Simulation summary

Crystal, Space group, Functional, Remark, Energy of formation [eV/atom], measured
Mg2ZnP2, Ibam, vdW-DF2, doubtful: it includes the strain energy of another functional's geometry, -0.46, -
Br3 In1, "C2/m, monoclinic", HSE06, -, -0.98, "formation enthalpy = -97.2 kcal/mol, or -1.05 eV/atom (298 K)"
Na3As-type Na3Sb, -, HSE06+D3, -, -0.54, "formation enthalpy = -200 kJ/mol (298 K, thermochemical tables)"
brucite Mg(OH)2, "P-3m1, trigonal", r2SCAN+rVV10, -, -1.91, formation enthalpy = -924.3 kJ/mol (at 298 K)
AlTi2VO6, P1, r2SCAN+U, -, -3.05, -
C4 N4 Ni1 Zn1, "P4_2/mcm, tetragonal", r²SCAN, -, 0.17, -
Au2 Sc1 Si2, "I4/mmm, tetragonal", PBEsol, -, -0.46, -
MgNi2TaO6, R3, r2SCAN-L, doubtful: it includes the strain energy of another functional's geometry, -2.10, -
In2 Pu1, "Cmmm, orthorhombic", PET-OMat-S (machine-learned potential), not the ground state, -0.27, -
LaHgSi, I41md, rMS-RPBEl, -, -0.59, -
Au1 Ni5, "P4/mmm, tetragonal", BLYP, -, 0.08, -
Ga9 Sr1 Zn3, "C2/m, monoclinic", r²SCAN, doubtful: it includes the strain energy of another functional's geometry, -0.07, -
Ga1 In3 Sn1, "P2_1/m, monoclinic", r²SCAN, -, 0.07, -
Cu1 O6 Pb1 Pt2, "Cmmm, orthorhombic", WC, doubtful: it includes the strain energy of another functional's geometry, -0.66, -
As1 P1 Sr2 Zn1, "Cmc2_1, orthorhombic", SevenNet-0 (machine-learned potential), -, -0.96, -
In2USnCl8, P-1, r2SCAN+rVV10, -, -1.52, -